- rock-salt ZrC in #225, at p = 6 GPa: GGA-PBEsol coefficient of linear expansion at 300 K averaged over the three principal axes 4.703 10⁻⁶/K, mean Gruneisen parameter ⟨γ⟩ (300 K) 1.488, heat capacity Cp at 300 K 37.22 J/(mol K), S(298.15 K) 31.68 J/(mol K) [measured: ZrC (B1, Fm-3m) at ambient pressure: heat capacity 37.8 J/(mol K); ZrC (Fm-3m) at ambient pressure: linear thermal expansion coefficient 6.66 10⁻⁶/K (273 to 1273 K), standard entropy 7.96 cal/(mol K) (single crystal, 298.15 K)]
- AgPd3 in #221: PET-OMAD-S (machine-learned potential) coefficient of linear expansion at 300 K averaged over the three principal axes 13.75 10⁻⁶/K, mean Gruneisen parameter ⟨γ⟩ (300 K) 2.468, heat capacity Cp at 300 K 98.48 J/(mol K), S(298.15 K) 144.20 J/(mol K)
- beta-CoAl: LDA coefficient of linear expansion at 300 K averaged over the three principal axes 8.822 10⁻⁶/K, mean Gruneisen parameter ⟨γ⟩ (300 K) 1.683, heat capacity Cp at 300 K 43.62 J/(mol K), S(298.15 K) 41.44 J/(mol K) [measured: standard entropy 54.4 J/(mol K) (cubic, 298 K)]
- bcc V: GGA-PBEsol coefficient of linear expansion at 300 K averaged over the three principal axes 8.075 10⁻⁶/K, mean Gruneisen parameter ⟨γ⟩ (300 K) 1.537, heat capacity Cp at 300 K 24.59 J/(mol K), S(298.15 K) 30.00 J/(mol K) [measured: linear thermal expansion coefficient 7.8 10⁻⁶/K (295 K), Grüneisen parameter 1.3 (295 K, from tabulated expansion), heat capacity 24.9 J/(mol K) (bcc, 293 K), standard entropy 28.9 J/(mol K) (298.15 K, evaluated compilation)]
- bcc Nb: PET-OMAD-S (machine-learned potential) coefficient of linear expansion at 300 K averaged over the three principal axes 8.298 10⁻⁶/K, mean Gruneisen parameter ⟨γ⟩ (300 K) 1.614, heat capacity Cp at 300 K 24.30 J/(mol K), S(298.15 K) 37.41 J/(mol K) [measured: linear thermal expansion coefficient 7.3 10⁻⁶/K (bcc, 298 K), Grüneisen parameter 1.6 (bcc), heat capacity 25.1 J/(mol K) (bcc), standard entropy 36.55 J/(mol K) (A2 (bcc), 298 K)]
- rock-salt PbTe: GGA-PBE coefficient of linear expansion at 300 K averaged over the three principal axes 23.43 10⁻⁶/K, mean Gruneisen parameter ⟨γ⟩ (300 K) 2.345, heat capacity Cp at 300 K 51.90 J/(mol K), S(298.15 K) 112.64 J/(mol K) [measured: linear thermal expansion coefficient 20 10⁻⁶/K (rock-salt, 300 K), Grüneisen parameter 2 (approximate value), heat capacity 50.5 J/(mol K) (298 K), standard entropy 110 J/(mol K) (298.15 K, evaluated compilation)]
- AlB2-type VB2 in #191: PET-OMAD-S (machine-learned potential) coefficient of linear expansion at 300 K averaged over the three principal axes 5.141 10⁻⁶/K, mean Gruneisen parameter ⟨γ⟩ (300 K) 1.320, heat capacity Cp at 300 K 45.54 J/(mol K), S(298.15 K) 32.01 J/(mol K) [measured: linear thermal expansion coefficient 7.6 10⁻⁶/K (300 to 1300 K), heat capacity 48.6 J/(mol K) (hexagonal), standard entropy 30.12 J/(mol K) (298.15 K)]
- In4PN3 in P-43m: GGA-PBEsol coefficient of linear expansion at 300 K averaged over the three principal axes 4.603 10⁻⁶/K, mean Gruneisen parameter ⟨γ⟩ (300 K) 0.778, heat capacity Cp at 300 K 166.56 J/(mol K), S(298.15 K) 207.20 J/(mol K)
- LaY3S4 in #221: GGA-PBEsol coefficient of linear expansion at 300 K averaged over the three principal axes 11.10 10⁻⁶/K, mean Gruneisen parameter ⟨γ⟩ (300 K) 1.839, heat capacity Cp at 300 K 189.60 J/(mol K), S(298.15 K) 247.36 J/(mol K)
- B2 RhIn: GGA-PBEsol coefficient of linear expansion at 300 K averaged over the three principal axes 11.24 10⁻⁶/K, mean Gruneisen parameter ⟨γ⟩ (300 K) 2.370, heat capacity Cp at 300 K 49.82 J/(mol K), S(298.15 K) 74.40 J/(mol K)
- B2 Mo0.5W0.5 (MoW): PET-OMAD-S (machine-learned potential) coefficient of linear expansion at 300 K averaged over the three principal axes 5.401 10⁻⁶/K, mean Gruneisen parameter ⟨γ⟩ (300 K) 1.800, heat capacity Cp at 300 K 47.30 J/(mol K), S(298.15 K) 62.48 J/(mol K)
- rock-salt KBr in #225: PET-OMAD-S (machine-learned potential) coefficient of linear expansion at 300 K averaged over the three principal axes 42.62 10⁻⁶/K, mean Gruneisen parameter ⟨γ⟩ (300 K) 1.645, heat capacity Cp at 300 K 52.20 J/(mol K), S(298.15 K) 97.82 J/(mol K) [measured: linear thermal expansion coefficient 42 10⁻⁶/K (cubic, single crystal, temperature range uncertain), Grüneisen parameter 1.43 (adiabatic decompression), heat capacity 53.6 J/(mol K) (298 K), standard entropy 95.94 J/(mol K) (single crystal, 298.15 K, adiabatic calorimetry)]
- rock-salt NaCl in #225: PET-OMAD-S (machine-learned potential) coefficient of linear expansion at 300 K averaged over the three principal axes 37.05 10⁻⁶/K, mean Gruneisen parameter ⟨γ⟩ (300 K) 1.549, heat capacity Cp at 300 K 50.36 J/(mol K), S(298.15 K) 72.48 J/(mol K) [measured: linear thermal expansion coefficient 40.4 10⁻⁶/K (rock salt, 313 K), Grüneisen parameter 1.62 (298.15 K, thermodynamic), heat capacity 50.51 J/(mol K) (298 K), standard entropy 72.13 J/(mol K) (298.15 K)]
- ordered K0.25Na0.75H in #221: GGA-PBEsol (remark: doubtful) coefficient of linear expansion at 300 K averaged over the three principal axes 45.83 10⁻⁶/K, mean Gruneisen parameter ⟨γ⟩ (300 K) 1.497, heat capacity Cp at 300 K 39.28 J/(mol K), S(298.15 K) 45.66 J/(mol K)
- TiNb3C4 in #221: GGA-PBEsol coefficient of linear expansion at 300 K averaged over the three principal axes 5.303 10⁻⁶/K, mean Gruneisen parameter ⟨γ⟩ (300 K) 1.762, heat capacity Cp at 300 K 146.40 J/(mol K), S(298.15 K) 124.72 J/(mol K)
- rock-salt AgBr in Fm-3m: PET-OMAD-S (machine-learned potential) coefficient of linear expansion at 300 K averaged over the three principal axes 27.19 10⁻⁶/K, mean Gruneisen parameter ⟨γ⟩ (300 K) 2.302, heat capacity Cp at 300 K 52.00 J/(mol K), S(298.15 K) 105.78 J/(mol K) [measured: linear thermal expansion coefficient 35 10⁻⁶/K (NaCl type), Grüneisen parameter 2.1 (from thermal expansion, compressibility and heat capacity), heat capacity 52.38 J/(mol K) (cubic), standard entropy 107.1 J/(mol K) (298.15 K, evaluated compilation)]
- ordered Na0.25Li0.75 in #225: GGA-PBE coefficient of linear expansion at 300 K averaged over the three principal axes 45.28 10⁻⁶/K, mean Gruneisen parameter ⟨γ⟩ (300 K) 1.003, heat capacity Cp at 300 K 24.73 J/(mol K), S(298.15 K) 33.62 J/(mol K)
- CsCl-type LiAg: GGA-PBE coefficient of linear expansion at 300 K averaged over the three principal axes 35.05 10⁻⁶/K, mean Gruneisen parameter ⟨γ⟩ (300 K) 1.863, heat capacity Cp at 300 K 48.34 J/(mol K), S(298.15 K) 71.32 J/(mol K)
- rock-salt LaTe in Fm-3m: GGA-PBEsol coefficient of linear expansion at 300 K averaged over the three principal axes 10.98 10⁻⁶/K, mean Gruneisen parameter ⟨γ⟩ (300 K) 1.624, heat capacity Cp at 300 K 50.50 J/(mol K), S(298.15 K) 90.80 J/(mol K) [measured: linear thermal expansion coefficient 18 10⁻⁶/K (293 to 573 K, X-ray)]
- ordered Mg0.75Zn0.25Te in #215: PET-OMAD-S (machine-learned potential) coefficient of linear expansion at 300 K averaged over the three principal axes 5.327 10⁻⁶/K, mean Gruneisen parameter ⟨γ⟩ (300 K) 0.490, heat capacity Cp at 300 K 47.38 J/(mol K), S(298.15 K) 79.54 J/(mol K)
- B2 YMg in #221: PET-OMAD-S (machine-learned potential) coefficient of linear expansion at 300 K averaged over the three principal axes 15.68 10⁻⁶/K, mean Gruneisen parameter ⟨γ⟩ (300 K) 1.287, heat capacity Cp at 300 K 48.46 J/(mol K), S(298.15 K) 73.70 J/(mol K)
- GaB3P4 in #215: PET-OMAD-S (machine-learned potential) coefficient of linear expansion at 300 K averaged over the three principal axes 3.789 10⁻⁶/K, mean Gruneisen parameter ⟨γ⟩ (300 K) 0.722, heat capacity Cp at 300 K 139.36 J/(mol K), S(298.15 K) 117.20 J/(mol K)
- B2 RhAl, at p = 1.5 GPa: GGA-PBEsol coefficient of linear expansion at 300 K averaged over the three principal axes 8.264 10⁻⁶/K, mean Gruneisen parameter ⟨γ⟩ (300 K) 1.922, heat capacity Cp at 300 K 45.24 J/(mol K), S(298.15 K) 49.50 J/(mol K)
- ordered Zr0.25Ti0.75N in #221: GGA-PBEsol coefficient of linear expansion at 300 K averaged over the three principal axes 6.871 10⁻⁶/K, mean Gruneisen parameter ⟨γ⟩ (300 K) 1.857, heat capacity Cp at 300 K 38.80 J/(mol K), S(298.15 K) 33.22 J/(mol K)
- LaRu2Si2 in #69: GGA-PBEsol coefficient of linear expansion at 300 K averaged over the three principal axes 6.700 10⁻⁶/K, mean Gruneisen parameter ⟨γ⟩ (300 K) 1.259, heat capacity Cp at 300 K 113.20 J/(mol K), S(298.15 K) 137.80 J/(mol K)
- cubic GaSb: GGA-PBEsol coefficient of linear expansion at 300 K averaged over the three principal axes 6.459 10⁻⁶/K, mean Gruneisen parameter ⟨γ⟩ (300 K) 0.727, heat capacity Cp at 300 K 47.80 J/(mol K), S(298.15 K) 77.54 J/(mol K) [measured: linear thermal expansion coefficient 6.35 10⁻⁶/K (300 K, handbook value), Grüneisen parameter 0.75 (high-temperature value, thermal expansion), heat capacity 48.5 J/(mol K) (298.15 K, evaluated compilation), standard entropy 76.1 J/(mol K) (298 K)]
- ordered Mg2Si0.75Ge0.25 in #221: PET-OMAD-S (machine-learned potential) coefficient of linear expansion at 300 K averaged over the three principal axes 14.10 10⁻⁶/K, mean Gruneisen parameter ⟨γ⟩ (300 K) 1.235, heat capacity Cp at 300 K 69.18 J/(mol K), S(298.15 K) 80.79 J/(mol K)
- zinc-blende ZnSe in #216, at p = 1 GPa: GGA-PBE coefficient of linear expansion at 300 K averaged over the three principal axes 7.622 10⁻⁶/K, mean Gruneisen parameter ⟨γ⟩ (300 K) 0.827, heat capacity Cp at 300 K 47.72 J/(mol K), S(298.15 K) 73.72 J/(mol K) [measured: ZnSe (F-43m) at ambient pressure: linear thermal expansion coefficient 7.57 10⁻⁶/K (polycrystal, 293 to 443 K), heat capacity 51.2 J/(mol K) (polycrystal, CVD), standard entropy 72.12 J/(mol K) (298 K, from fit to measured heat capacities, calorimetry); ZnSe (zincblende, F-43m) at ambient pressure: Grüneisen parameter 0 (low-temperature limit, from thermal expansion)]
- cubic GaP, at p = 4 GPa: GGA-PBEsol coefficient of linear expansion at 300 K averaged over the three principal axes 3.402 10⁻⁶/K, heat capacity Cp at 300 K 43.10 J/(mol K), S(298.15 K) 51.40 J/(mol K) [measured: GaP (F-43m) at ambient pressure: heat capacity 44.11 J/(mol K) (298.15 K), standard entropy 52.3 J/(mol K) (298 K); GaP (zincblende, F-43m): linear thermal expansion coefficient 5.3 10⁻⁶/K (single crystal, 300 K, n-type, 1-8e16 cm-3)]
- ordered Ta0.5Nb0.5Al3 in #65: GGA-PBEsol coefficient of linear expansion at 300 K averaged over the three principal axes 8.700 10⁻⁶/K, mean Gruneisen parameter ⟨γ⟩ (300 K) 1.530, heat capacity Cp at 300 K 88.84 J/(mol K), S(298.15 K) 92.40 J/(mol K)
- body-centered cubic Mo: GGA-PBE coefficient of linear expansion at 300 K averaged over the three principal axes 5.420 10⁻⁶/K, mean Gruneisen parameter ⟨γ⟩ (300 K) 1.702, heat capacity Cp at 300 K 23.95 J/(mol K), S(298.15 K) 29.56 J/(mol K) [measured: linear thermal expansion coefficient 5 10⁻⁶/K (at STP), Grüneisen parameter 1.52, heat capacity 23.9 J/(mol K) (standard conditions), standard entropy 28.7 J/(mol K) (298 K)]
- GeC7 in #215: PET-OMAD-S (machine-learned potential) coefficient of linear expansion at 300 K averaged over the three principal axes 2.536 10⁻⁶/K, mean Gruneisen parameter ⟨γ⟩ (300 K) 1.016, heat capacity Cp at 300 K 82.64 J/(mol K), S(298.15 K) 45.288 J/(mol K)